{"compound": "monoclinic HLi4P", "space_group": "C2/c, no. 15", "system": "C-for-P substitution (C(P)), substituted fraction x = 1/4", "method": "LDA", "total magnetic moment per cell [Bohr magnetons]": 1, "highest spin magnetic moment among all atomic sites [Bohr magnetons]": 0.427}
{"compound": "monoclinic C2Cl2O4Pb2", "space_group": "C2/m, no. 12", "method": "HSE06", "calculated direct gap E_g^dir [eV]": 4.38}
{"compound": "Co3Fe2TiO8", "space_group": "R-3m", "method": "r2SCAN", "max. atomic moment [Bohr magnetons]": 3.57, "volume magnetization μ_0M [T]": 0.08, "energy of the lowest non-ferromagnetic order relative to the ferromagnetic state [meV per magnetic atom]": -170}
{"compound": "tetragonal AlHf2", "space_group": "I4/mcm, no. 140", "method": "r2SCAN+rVV10", "majority-minus-minority spin polarisation of the current [%]": 0.0, "root-mean-square band velocity at E_F [10⁵ m/s]": 3.40, "minimum plasma frequency over all directions [eV]": 3.01, "resistivity × mean free path (ρλ) [10⁻¹⁶ Ω m²]": 13.8, "ρλ along the best axis [10⁻¹⁶ Ω m²]": 9.1, "product of bulk resistivity and mean free path along the least favourable axis [10⁻¹⁶ Ω m²]": 18.5}
{"compound": "tetragonal Ga3V", "space_group": "I4/mmm, no. 139", "method": "PBE", "mass per unit volume [g/cc]": 7.25, "E_hull (compound itself excluded from the hull) [meV atom⁻¹]": 53, "cohesive energy [eV atom⁻¹]": 3.47, "DOS(E_F) [per eV per atom]": 0.25}
{"compound": "10H-zinc monosulfide", "method": "HSE06", "calculated energy gap [eV]": 3.39, "experiment": "ZnS (phase not stated): band gap = 3.68 eV (bulk, approximate value)"}
{"compound": "tetragonal BaSe3 (barium triselenide)", "space_group": "P-42_1m, no. 113", "method": "PBEsol", "compression modulus [GPa]": 36}
{"compound": "orthorhombic Os2PbTh2", "space_group": "Cmmm, no. 65", "method": "r2SCAN", "formation enthalpy [eV atom⁻¹]": -0.29}
{"compound": "ε-TiH2", "space_group": "I4/mmm", "method": "r2SCAN", "formation enthalpy [eV atom⁻¹]": -0.54, "experiment": "formation enthalpy = -144.3 kJ/mol (298.15 K)"}
{"compound": "trigonal AlGa2InSb4", "space_group": "P3m1, no. 156", "system": "1:1 superlattice", "method": "MACE-MPA-0 (machine-learned potential)", "formation enthalpy [eV atom⁻¹]": -0.15}
{"compound": "cubic Cu (copper)", "space_group": "Fm-3m, no. 225", "system": "neutral N interstitial (N(i)), 27 atoms per supercell, pure elements as reference", "method": "PBE+D3", "remark": "doubtful: it includes the strain energy of another functional's geometry", "formation enthalpy [eV]": 2.43}
{"compound": "orthorhombic CaCdMg", "space_group": "Pnma, no. 62", "method": "r2SCAN", "volume [Å^3/atom]": 27.1}
{"compound": "Mg2Rh5ZnB2", "space_group": "P4/mbm", "method": "PBEsol, Reuss's bound at 300 K", "Reuss-averaged bulk modulus at room temperature (PBEsol) [GPa]": 183.4}
{"compound": "triclinic Mg2N5V3", "space_group": "P-1, no. 2", "method": "r2SCAN", "max. atomic moment [Bohr magnetons]": 1.25, "volume magnetization μ_0M [T]": 0.00}
{"compound": "hexagonal Fe2H7La", "space_group": "P6/mmm, no. 191", "system": "spin-unpolarized", "method": "r2SCAN", "mass per unit volume [g/cc]": 5.60, "cohesive energy [eV atom⁻¹]": 2.98, "DOS(E_F) [per eV per atom]": 0.587}
{"compound": "rhombohedral CsTe2Y", "space_group": "R-3m, no. 166", "method": "perturbation theory for the dielectric response (r2SCAN)", "high-frequency relative permittivity used in polaron modelling": 5.81}
{"compound": "monoclinic NaO6RhSr2", "space_group": "P2_1, no. 4", "method": "r2SCAN", "formation enthalpy [eV atom⁻¹]": -1.78}
{"compound": "ScAgSn", "space_group": "Pnma", "system": "no spin", "method": "r2SCAN", "mass per unit volume [g/cc]": 7.02, "cohesive energy [eV atom⁻¹]": 3.87, "DOS(E_F) [per eV per atom]": 0.145}
{"compound": "CIPS (copper indium phosphorus sulfide)", "method": "r2SCAN", "mass per unit volume [g/cc]": 3.26, "E_hull (compound itself excluded from the hull) [meV atom⁻¹]": 0, "cohesive energy [eV atom⁻¹]": 3.53}
{"compound": "tetragonal C4N4Se4SrZn", "space_group": "I-4c2, no. 120", "method": "r2SCAN", "formation enthalpy [eV atom⁻¹]": -0.08}
{"compound": "Sc2AlIn5", "space_group": "I4/mmm", "method": "PET-OMAD-S (machine-learned potential)", "volume [Å^3/atom]": 21.1}
{"compound": "tetragonal Al2Ir3Mg2", "space_group": "I4/mmm, no. 139", "method": "r2SCAN", "calculated energy gap [eV]": 0.00}
{"compound": "alpha2-GaTi3", "method": "PBEsol", "mass per unit volume [g/cc]": 5.652, "avg. NN distance r_NN [angstrom]": 2.760, "cell length a [angstrom]": 5.616, "length of lattice vector c [angstrom]": 4.590, "mean interatomic distance between gallium and its 12 nearest neighbouring atoms [angstrom]": 2.799, "experiment": "a = 5.75 Å (Ni3Sn type)"}
{"compound": "pyrite-type germanium(IV) oxide", "method": "r2SCAN", "ion-clamped dielectric constant": 4.87, "minimum optical vibrational frequency [cm-1]": 193, "wavenumber of the highest vibrational mode at the Brillouin zone center with TO–LO splitting [cm-1]": 764, "spectral width with ε′ < 0 between 770 and 1250 cm⁻¹ [cm-1]": 0, "experiment": "GeO2 (P42/mnm): electronic permittivity = 4.4 (along c)"}